compound & symmetry & case & method & mean atomic volume [Å^3/atom] & measured \\
\hline
Zn2C & Fm-3m & - & PBEsol & 11.3 & - \\
PbSiC2 & P3m1 & - & r²SCAN & 14.1 & - \\
Bi7Ru16TaO48 & P-31m & - & r²SCAN & 12.4 & - \\
Pb3In2O6 & I4/mmm & - & HSE06 & 16.0 & - \\
Nb2HfBaO8 & P-3m1 & - & CHGNet 0.3.0 (machine-learned potential) & 18.7 & - \\
Nb2Mn3ZnO9 & P3c1 & - & r2SCAN+U & 11.5 & volume = 11.59 Å³/atom (diffraction) \\
NiAl & P213 & - & PBEsol & 12.0 & NiAl (Pm-3m): volume = 11.96 Å³/atom (diffraction) \\
CuSbAs2 & I-42d & - & r2SCAN+rVV10 & 23.9 & - \\
CaY3Zn8 & R3m & - & PBEsol & 18.4 & - \\
AuTa3O8 & Ibam & - & r²SCAN & 11.4 & - \\
Zn16TeSe15 & Cm & - & r2SCANh & 23.1 & - \\
SnInNaF6 & P312 & - & PBEsol & 18.1 & - \\
Ga2Fe2O5 & P-3m1 & spins alternating (11-20) planes & rVV10 & 11.5 & - \\
Al8Rh5Ir & P2/m & -0.75% biaxial strain in the (001) plane & r²SCAN & 14.5 & - \\
Rh2V3 & I4/mmm & - & r²SCAN & 13.5 & - \\
Rh2CuSr4O9 & C2 & - & r²SCAN & 13.5 & - \\
Zn4TeSSe2 & P2221 & 2 + 2 superlattice & PET-OMat-S (machine-learned potential) & 24.1 & - \\
AgSb2Se4 & C2/m & - & r2SCAN+rVV10 & 25.7 & - \\
VNbO4 & Pbcn & - & HSE06 & 10.7 & - \\
ZnAl2SiN4 & I-42m & - & r²SCAN & 10.3 & - \\
InScN2 & R-3m & - & optB86b-vdW & 12.1 & - \\
C15H21BrO & P21 & - & r2SCAN+rVV10 & 8.3 & - \\
Ho2O3 & P-3m1 & - & r²SCAN & 13.2 & Ho2O3 (Ia-3): volume = 14.80 Å³/atom (diffraction) \\
NiPr3Te & P21/m & - & r²SCAN & 29.5 & - \\